Task: estimate the a learned potential, on a structure that the potential relaxed and DFT didn't result for NdO5H7 (P2_12_12_1, #19).
Answer: volume by a learned potential, on a structure that it relaxed and DFT didn't 8.88 Å³ per atom, formation energy by a learned potential, on a structure that it relaxed and DFT didn't -1.602 eV per atom and energy above rivals by a learned potential, on a structure that it relaxed and DFT didn't 62 meV per atom

Task: estimate the r2SCAN result for Ba2Ag3Ge5 (P42/mcm).
Answer: net magnetic moment 0.00 μB per atom

Q: What does PET-OMAD-S+D3(BJ) (machine-learned potential) give for Ge3Hf3N8 (P-6, #174)?
A: The lowest optical phonon at the zone centre (negative if imaginary) is 50.70 cm⁻¹.

Q: What does r2SCAN give for OsMg2Li3O6 (Fddd, #70)?
A: The largest atomic moment is 1.41 μB, the magnetisation is 0.00 T and the lead of parallel spins over the best other order is -18 meV per magnetic atom.

When Rh3Mo (P63/mmc) is measured, the volume is 14.02 Å³/atom (diffraction).
Q: What does CHGNet 0.3.0 (machine-learned potential) give for D019 Rh3Mo (P6_3/mmc, #194)?
A: The volume is 14.5 Å³ per atom.

Task: estimate the PBE result for CoK2H7 (Imm2, #44).
Answer: volume 13.7 Å³ per atom

When Ta2SrO6 (orthorhombic, Pnma) is measured, the band gap is 4.4 eV.
Q: What does DD-r2SCANH with spin-orbit coupling give for Ta2SrO6 (P4/mmm, #123)?
A: The calculated band gap is 4.36 eV.

Task: estimate the a learned potential, quasi-harmonic to first order, on a structure that the potential relaxed and DFT didn't result for MgKAsO3 (P2_13, #198).
Answer: mean linear thermal expansion at 300 K by a learned potential 27.8 10⁻⁶/K, mean Grüneisen parameter at 300 K by a learned potential 1.96, thermal pressure coefficient at 300 K by a learned potential 4.37 MPa/K, thermal expansion along a at 300 K by a learned potential 27.8 10⁻⁶/K, thermal expansion along b at 300 K by a learned potential 27.8 10⁻⁶/K and thermal expansion along c at 300 K by a learned potential 27.8 10⁻⁶/K

Task: estimate the PET-MAD-S 1.6 (machine-learned potential) result for LaKO2 (R-3m, #166).
Answer: mean lattice thermal conductivity at 300 K 4.800 W/(m K), lattice thermal conductivity across the c axis at 300 K 6.019 W/(m K), lattice thermal conductivity along the c axis at 300 K 2.362 W/(m K) and mean lattice thermal conductivity at 300 K with a single isotope of each element 4.815 W/(m K)

Q: What does r2SCAN give for SnGe (F-43m, #216) (+1.6% isotropic strain within the (001) plane)?
A: The density is 5.427 g/cm³, the mean distance to the nearest neighbour is 2.670 Å, the shortest distance from Sn to its first shell of neighbours is 2.670 Å, the longest distance from Sn to its first shell of neighbours is 2.670 Å and the strain normal to the (001) plane is -1.386 %.

Task: estimate the mBJ result for cubic perovskite HgCsF3 (Pm-3m, #221) (remark: doubtful).
Answer: hole mass (harmonic mean over directions) 0.920 m_e

Task: estimate the r2SCAN result for Fe4Pt9Au3 (Pm-3m).
Answer: lead of parallel spins over the best other order -91 meV per magnetic atom

Q: What does PBEsol give for HfRuNiSi2 (I-4m2)?
A: The lattice constant a is 3.784 Å, the lattice constant c is 9.852 Å, the density is 9.285 g/cm³ and the mean distance to the nearest neighbour is 2.422 Å.

Q: What does r2SCAN give for GaIrLi2 (F-43m, #216)?
A: The net magnetic moment is 0.00 μB per atom.

Measurements on unstrained RuO2 (P42/mnm) find a volume of 10.45 Å³/atom (diffraction).
Q: What does r2SCAN give for RuO2 (P42/mnm) (-3% biaxial strain in the (001) plane)?
A: The volume is 10.0 Å³ per atom.

Task: estimate the r2SCAN result for Y2Pt (Pnma).
Answer: root-mean-square Fermi velocity 2.51 10⁵ m/s

Task: estimate the r2SCAN result for Na2SO4 (C2).
Answer: electronic permittivity 2.11, lowest optical vibration 108 cm⁻¹, highest vibration at Γ, with the longitudinal shift 1219 cm⁻¹ and polar coupling factor 1/ε∞ − 1/ε0 0.302

Q: What does r2SCAN give for Ti2SbS (P63/mmc)?
A: The resistivity at 300 K of a square wire 8 nm wide in r2SCAN is 51.5 μΩ cm.

Q: What does LDA give for NbC (Fm-3m, #225) (keeping the VC lattice)?
A: The density of states within about 0.2 eV of the Fermi level is 0.279 states/eV per atom and the mean Fermi velocity is 9.683 10⁵ m/s.

Task: estimate the r2SCAN result for AlGaLi (Cmmm, #65).
Answer: net magnetic moment 0.00 μB per atom

Task: estimate the r2SCAN, for the best-conducting or the mean polarisation result for AuMg2 (Pnma, #62).
Answer: energy of the lowest plasmon for the best-conducting or the mean polarisation 8.56 eV

Q: What does r2SCAN give for MgBa2F6 (Cmce, #64)?
A: The density is 5.14 g/cm³ and the cohesive energy is 5.30 eV/atom.

Task: estimate the HSE06 result for LaBiOSe2 (R-3m).
Answer: calculated band gap 1.69 eV

In experiments on InF3 (R-3c), the volume is 15.19 Å³/atom (diffraction).
Q: What does r2SCAN+rVV10 give for InF3 (R-3c, #167)?
A: The volume is 14.0 Å³ per atom.

Q: What does LDA give for the marcasite FeTe2 (001) surface (Pnnm, #58) (t_film = 9.7 Å) (remark: doubtful: it includes the strain energy of another functional's geometry)?
A: The surface energy is 1.22 J/m².

Q: What does r2SCAN give for Li2P2S6 (C2/m, #12)?
A: The density is 2.10 g/cm³, the energy above competing phases is 16 meV/atom and the cohesive energy is 3.44 eV/atom.

Task: estimate the r2SCAN result for LiNbO3-type TiMgO3 (temperature: 300).
Answer: lattice thermal conductivity in its best direction at 300 K by the Boltzmann equation in r2SCAN 12.68 W/(m K), lattice thermal conductivity in its worst direction at 300 K by the Boltzmann equation in r2SCAN 12.29 W/(m K), ratio of the best direction's lattice thermal conductivity to the worst's at 300 K by the Boltzmann equation in r2SCAN 1.03, mean lattice thermal conductivity with one isotope of each element at 300 K by the Boltzmann equation in r2SCAN 12.71 W/(m K), mean width of the phonons, as a share of their frequency, at 300 K by the Boltzmann equation in r2SCAN 1.3 % and share of the lattice thermal conductivity that is tunnelling between modes at 300 K by the Boltzmann equation in r2SCAN 4 %

Task: estimate the LDA result for a two-dimensional crystal of Sb2AsPO8 (remark: doubtful).
Answer: ionization potential 6.85 eV

Q: What does r2SCAN give for Mg2NCl (P3m1, #156)?
A: The formation energy is -1.37 eV per atom.

Task: estimate the r2SCAN result for WSc2O6 (P321, #150) (remark: without LO-TO splitting).
Answer: highest zone-center phonon frequency 850 cm⁻¹

Measurements on Mn2O3 (phase not stated) find a density of 4.89 g/cm³ (298 K).
Q: What does r2SCAN+U give for Mn2O3 (Ibca, #73)?
A: The density is 4.95 g/cm³, the energy above competing phases is 6 meV/atom and the states at Fermi level is 0.11 per eV per atom.

Task: estimate the PBE result for Sn3Pt6Mg5Sc (P3m1, #156).
Answer: density 9.54 g/cm³, cohesive energy 4.40 eV/atom and states at Fermi level 0.40 per eV per atom